Simulation summary

When BaFBr (P4/nmm) is measured, the band gap is 8.3 eV (excitation spectrum threshold). PBEsol gives BaFBr (space group #187) a calculated minimum direct band gap of 4.336 eV.
PBEsol predicts that KZnP (space group #194) has a calculated minimum direct band gap of 0.920 eV.
In the lab, ZnGa2Te4 (defect chalcopyrite, I-4) shows a band gap of 1.35 eV (298 K). DD-r2SCANH gives zinc gallium telluride (space group #111) a calculated minimum direct band gap of 1.532 eV.
Experiment gives LiGaS2 (orthorhombic Pna21) a band gap of 4.15 eV (single crystal, optical absorption). evGW@r2SCAN gives LiGaS2 (space group I-42d) a calculated minimum direct band gap of 5.392 eV.
Experimentally, MoTe2 (P63/mmc) has a smallest direct gap of 1.06 eV (roughly, as the A exciton's energy, at an unstated temperature, by spectroscopic ellipsometry, on exfoliated multilayer flakes). DD-PBE0 predicts that 2H-MoTe2 (space group P63/mmc) (+1% biaxial strain in the (0001) plane) has a calculated minimum direct band gap of 1.161 eV.
HSE06 predicts that L21 TiRu2Si (+0.5% uniaxial deformation along [110]) has a calculated minimum direct band gap of 1.211 eV.
TASK predicts that Cu4SnSb10 (space group #160) has a calculated minimum direct band gap of 0.356 eV.
Experimentally, CuGaSe2 (I-42d) has a band gap of 1.68 eV (bulk). HSE06 predicts that CuGaSe2 (space group R-3m) has a calculated minimum direct band gap of 1.456 eV.
Measurements on CdZn3O4 (alloy, P63mc) find a band gap of 2.46 eV (film, near-band-edge luminescence). HSE06 gives CdZn3O4 (space group #115) a calculated minimum direct band gap of 1.810 eV.
MGGAC predicts that Tl2BaCd2Se4 (space group C2/m) has a calculated minimum direct band gap of 2.174 eV.
In experiments on Ga2O3 (β, C2/m), the smallest direct gap is 4.9 eV (ARPES). HSE06 predicts that gallium sesquioxide (space group #194) has a calculated minimum direct band gap of 3.968 eV.
PBEsol predicts that cubic zinc dioxide (+1.5% uniaxial deformation along [111]) has a calculated minimum direct band gap of 2.270 eV.
DD-RSH-CAM predicts that YCd2SbO6 (space group #146) has a calculated minimum direct band gap of 4.779 eV.
r²SCAN predicts that Al5P4As (space group #44) (P = 4 GPa) has a calculated minimum direct band gap of 1.671 eV.
MVS gives KIrS2 (space group #160) a calculated minimum direct band gap of 2.201 eV.
GLLB-SC predicts that YTeF (space group #194) (+3.6% uniaxial deformation along [11-20]) has a calculated minimum direct band gap of 2.016 eV.
sX-LDA gives PbCd2STe2 (space group #156) a calculated minimum direct band gap of 1.735 eV.
GW (G₀W₀@r2SCAN) gives GaSF (space group P3m1) (at 1 GPa) a calculated minimum direct band gap of 5.470 eV.